DFT results

Calculations on BiCdO2I (P4mm) with HSE yield a calculated lowest direct bandgap of 3.03 eV. As measured, BiCdO2I (alloy, I4/mmm) has a band gap of 2.52 eV (nanostructure, optical absorption edge).